What is the first electron affinity of gadolinium? It is 0.21 eV.

The element terbium has a first electron affinity of 0.13 eV.